DFT results

Compound	Symmetry	Case	experiment	Theory	Result
AgNaF₃	#62	-	-	r2SCAN	density 4.52 g/cm³; energy above competing phases 16 meV/atom; cohesive energy 3.29 eV/atom
PtPdFe	#44	-	-	PBE	density 13.60 g/cm³; energy above competing phases 13 meV/atom; cohesive energy 4.88 eV/atom; states at Fermi level 0.70 per eV per atom
CuNa₂KO₂	#107	pressure: 12 GPa	-	GW (G0W0 from PBE)	calculated smallest direct gap 4.078 eV
Au₃V	#221	-	-	r2SCAN	density 15.59 g/cm³; energy above competing phases 127 meV/atom; cohesive energy 3.74 eV/atom; states at Fermi level 0.67 per eV per atom
NiAs-type ZrTe	P63/mmc	-	volume = 22.49 Å³/atom (diffraction)	PBE	volume 24.1 Å³ per atom
HfSiO₄	#216	-	HfSiO4 (phase not stated): electronic permittivity = 3.8	PBEsol	lowest optical phonon at the zone centre (negative if imaginary) 54.65 cm⁻¹; mean electronic relative permittivity 2.243
K2PdC2	P-3m1	-	-	PBEsol, quasi-harmonic to first order	mean linear thermal expansion at 300 K by PBEsol 20.8 10⁻⁶/K; mean Grüneisen parameter at 300 K by PBEsol 1.11; thermal pressure coefficient at 300 K by PBEsol 1.63 MPa/K; thermal expansion along a at 300 K by PBEsol 34.4 10⁻⁶/K; thermal expansion along b at 300 K by PBEsol 34.4 10⁻⁶/K; thermal expansion along c at 300 K by PBEsol -6.4 10⁻⁶/K
Pt₉Si	#65	-	-	r2SCAN	share of sunlight that a flat surface absorbs 27 %; plasmonic quality −ε1/ε2 at 633 nm 0.73; reflectance at 633 nm 71 %; transmittance of daylight through a film 10 nm thick 21 %; contrast of the reflectance between polarisations at 633 nm 8 points; mean ε2 of the transitions between bands from 800 to 2500 nm 50.8
half-Heusler PdScSb	#216	pressure: 3 GPa	-	LDA	volume 19.7 Å³ per atom
Ti₂ZrNbN₄	#123	-	-	PBEsol	lowest optical phonon at the zone centre (negative if imaginary) 129.6 cm⁻¹
Ir3CdB4	P63/m	-	-	PBEsol	net moment 0.00 μB per atom
Ag₂TmAsS₄	#3	gap: HSE06, wavelength: 589, thickness: 500	-	PBE with independent particles and HSE06's gap, at long wavelengths	long-wave refractive index by independent particles 3.11; long-wave birefringence by independent particles 0.537
WC-type MoN	-	-	a = 2.86, c = 2.8 Å (Bh (WC type)); MoN (hexagonal): density = 9.2 g/cm³ (298 K)	PBE	density 8.954 g/cm³; mean distance to the nearest neighbour 2.188 Å; lattice constant a 2.873 Å; lattice constant c 2.852 Å; shortest distance from Mo to another atom 2.188 Å
HgCd₂S₂Se	#119	-	-	PET-MAD-S 1.6 (machine-learned potential)	bulk modulus 54 GPa
C15 Al₂Gd	-	-	-	PBE	volume 20.7 Å³ per atom
TlTiZrC	#164	-	-	PBEsol	volume 16.5 Å³ per atom
PtLi₂Si	#194	-	-	r2SCAN	mean ε2 of the transitions between bands from 800 to 2500 nm 8.0; mean absorption of a small sphere in water from 700 to 1350 nm 11.6 μm² per μm³; mean absorption of a small sphere in water from 400 to 700 nm 25.5 μm² per μm³
VCdF₄	#14	start: HSE06	-	G0W0 from HSE06	band gap by G0W0 from HSE06 3.24 eV; least direct gap within one spin by G0W0 from HSE06 3.27 eV; splitting of the conduction edge between the spins by G0W0 from HSE06 0.07 eV; splitting of the valence edge between the spins by G0W0 from HSE06 4.98 eV
Ga₅CuTe₈	#111	-	-	HSE06	calculated band gap 1.00 eV
rock-salt NaBr	-	(111) plane strained biaxially by +1%	-	r2SCAN	energy relative to the unstrained cell 0.599 meV/atom; mean in-plane stress, positive in tension 0.426 GPa
ordered In₀.₅Ga₀.₅Se₀.₅Te₀.₅	#160	two-dimensional structure, 2 monolayers	-	PBE+D3(BJ)	cleavage energy 0.34 J/m²
YLuO₃	#156	lattice parameters set to LaYO₃ values	-	LDA	lowest optical phonon at the zone centre (negative if imaginary) 88.70 cm⁻¹; mean electronic relative permittivity 4.419; long-wavelength refractive index (mean over directions) 2.102; birefringence (extraordinary less ordinary index) -0.014
Na3Rh4Ge4	I-43m	-	-	r2SCAN	density 6.07 g/cm³; cohesive energy 4.17 eV/atom; states at Fermi level 0.41 per eV per atom
AuTlBr₄	#140	-	-	r²SCAN+rVV10	density 6.11 g/cm³; energy above competing phases 38 meV/atom; cohesive energy 2.46 eV/atom
InO₂H	#31	-	-	r2SCAN	binding energy of a hydrogen-like donor 41.55 meV; orbital radius of a hydrogen-like donor 16.8 Å; static permittivity that screens a point charge 10.2
SnCaP₂Se₆	#7	-	-	r2SCAN	density 4.43 g/cm³; energy above competing phases 9 meV/atom; cohesive energy 3.40 eV/atom
VMnSr₂O₆	#139	-	-	r2SCAN	net moment 0.40 μB per atom
HfSe3	P21/m	-	hole mass = 1.17 m_e (along a, nano-ARPES)	r²SCAN+rVV10	hole mass in the lightest direction 0.30 mₑ; hole mass in the heaviest direction 3.41 mₑ; density-of-states mass of the holes 1.75 mₑ; holes' distance to the next band at their edge 0.30 eV; holes' least distance to the next band, among the states near their edge 0.00 eV; distance from the holes' edge to the other spin's 0.00 eV
HfSSe	#12	two-dimensional structure, 2 monolayers	-	SevenNet-l3i5+D3(BJ) (machine-learned potential)	cleavage energy 0.41 J/m²
L-Mg₂NF	-	-	-	r2SCAN	shear modulus 79 GPa; Young's modulus 192 GPa
FeNi₂LiO₄	#139	-	-	r²SCAN+rVV10	volume 8.8 Å³ per atom
ordered Mg₀.₃₇₅Cd₀.₁₂₅Zn₀.₅O	#6	-	-	vdW-DF2	hole mass (harmonic mean over directions) 0.837 m_e